Computed values

hcp Zn (P6$_{3}$/mmc, no. 194), external pressure of 10 GPa by MACE-MPA-0 (machine-learned potential) → volume 13.2 Å^3/atom [lab value: Zn (P63/mmc) at ambient pressure: volume 15.21 Å³/atom (diffraction)]
hexagonal Sr$_{2}$LiGe$_{3}$ (P6/mmm, no. 191) by r2SCAN → volume 25.0 Å^3/atom
tetragonal ordered PbZr$_{0.5}$Ti$_{0.5}$O$_{3}$ (P4/mmm, no. 123) by r2SCAN → lattice constant a 4.069 Å, unit cell dimension c 8.056 Å, ρ$_{calc}$ 8.084 g/cc, nearest-neighbor distance averaged over all atoms 2.146 Å
tetragonal ordered Cd$_{0.8}$Zn$_{0.2}$Te (I$\bar{4}$, no. 82), temperature: 300, bands: hse06, carriers: electrons, doping: 19 by perturbation theory (r²SCAN) → electronic dielectric constant supplied to AMSET 7.6
rhombohedral CdCl$_{2}$ (R$\bar{3}$m, no. 166), nanosheet, 4-layer slab by rev-vdW-DF2 → energy of cleavage 0.20 J/m²
orthorhombic LuGe(111) slab (Cmcm, no. 63) by PBE → E$_{vac}$ − E$_{F}$ 3.93 eV
orthorhombic ZnLi$_{2}$GeO$_{4}$ (Cmc2$_{1}$, no. 36) by r2SCAN → magnetization M 0.00 μB per atom
tetragonal TaScBa$_{2}$O$_{6}$ (P4/mmm, no. 123) by revTPSS (remark: doubtful) → hole eff. mass (directional harmonic avg.) 1.598 m0
tetragonal RuSr$_{2}$H$_{4}$ (P4/mmm, no. 123) by r2SCAN → magnetization M 0.00 μB per atom
tetragonal Sn$_{2}$Ga$_{4}$Ir$_{5}$ (P4/mmm, no. 123) by r2SCAN → ρ$_{calc}$ 13.24 g/cc, decomposition energy ΔE$_{d}$ (compound minus competing phases) 96 meV atom⁻¹, cohesion energy 5.16 eV per atom, density of states at the Fermi level 0.20 per eV per atom
rhombohedral NbZrC (R3m, no. 160) by PBEsol → (ρλ)_avg over directions 10.98 10⁻¹⁶ Ω m², bulk resistivity × MFP, basal plane 12.38 10⁻¹⁶ Ω m², ρ × λ parallel to the c axis 8.967 10⁻¹⁶ Ω m², Hill-averaged Poisson ratio 0.386, longitudinal wave speed c$_{L}$ in a polycrystal 5.634 km/s, aggregate shear-wave velocity V$_{S}$ 2.425 km/s
tetragonal BiBa$_{4}$AsSb$_{2}$O$_{12}$ (I4/mmm, no. 139), +1% [001] uniaxial strain by PBEsol → volume 14.8 Å^3/atom